Simulation summary

compound; symmetry; case; theory; computed E_g [eV]; measured
rhombohedral Ti2Co3Al; R-3m; -; hybrid DFT (HSE06); 0.00; -
tetragonal CrPd12Ag3; P4/mmm; -; DFT (r2SCAN); 0.00; -
tetragonal YIr2Ga2; I4/mmm; -; DFT-LDA; 0.00; -
Li2EuGeSe2S2; C2; -; hybrid DFT (HSE06); 2.00; -
cubic Rh2Ge; Fm-3m; -; hybrid DFT (HSE06); 0.00; -
rhombohedral Ge2SiC; R-3m; at a pressure of 2 GPa; rev-vdW-DF2; 0.00; -
CuGa3As2Te2; P-4m2; +1% biaxial strain in the (110) plane, other dimensions held; DFT-LDA; 0.00; -
tetragonal hafnium tetrafluoride; -; -; hybrid DFT (HSE06); 8.28; -
trigonal KNaIrF6; P312; -; hybrid DFT (HSE06); 2.14; -
NaLiV2Mo2O12; R3; -; hybrid DFT (HSE06); 3.62; -
GaAl2N3; I-4m2; +0.8% uniaxial strain along [100]; DFT (PBEsol); 3.12; GaAl2N3 (alloy, P63mc): band gap 4.87 eV (film, optical transmittance and reflectance)
monoclinic GaV3O9; C2/c; -; GW (G₀W₀@r²SCAN); 4.55; -
Ni5Ge; -; slab cut parallel to the (100) plane, ~11 Å thick, outermost Ni replaced by Co; hybrid DFT (HSE06); 0.00; -
trigonal SrTaSbO6; P-31c; -; hybrid DFT (HSE06); 4.86; -
orthorhombic WMoRh2; Pmm2; -; DFT (r2SCAN); 0.00; -
ZnInAlS4; I-4; -; DFT (r2SCAN); 2.69; -
NaW6CCl18; P1; -; hybrid DFT (HSE06); 0.99; -
orthorhombic RbAgBrCl; Cmcm; -; hybrid DFT (HSE06); 3.16; -
cubic BaSrYFeO6; F-43m; -; hybrid DFT (HSE06); 1.99; -
orthorhombic ZrV5Ga2N2; Amm2; -; optPBE-vdW; 0.00; -
orthorhombic K2FeSe2; Ibam; -; r²SCAN+rVV10; 1.26; -
tetragonal ZrGe2O6; P42/mnm; -; DD-r²SCANH with spin-orbit coupling; 5.42; -
trigonal InAl3N4; P3m1; +1% uniaxial deformation along [0001]; r²SCANh; 2.41; -
tetragonal Ba4Co2S4I5; I4/m; -; hybrid DFT (HSE06); 1.65; -
rhombohedral MgZn3Pt6Si2; R3m; -; rev-vdW-DF2; 0.00; -
orthorhombic LaScO3; Pnma; -; DD-RSH-CAM; 7.36; band gap 6.0 eV (onset of optical conductivity)
rhombohedral Ga2Al2C3; R-3m; -; hybrid DFT (HSE06); 1.11; -
rhombohedral Sc3Zr2N4; R-3m; -; hybrid DFT (HSE06); 0.00; -
wolframite-type MgWO4; P2/c; -; GW (G₀W₀@r²SCAN); 5.41; band gap 4.06 eV (wolframite, monoclinic)
ZnInAsS; R3m; -; hybrid DFT (HSE06); 0.92; -
monoclinic Zr5Ni; Cm; -; DFT (r2SCAN); 0.00; -
rhombohedral niobium diselenide (NbSe2); R-3m; -; rev-vdW-DF2; 0.00; NbSe2 (2H, P63/mmc): band gap 0 eV (a metal, no gap)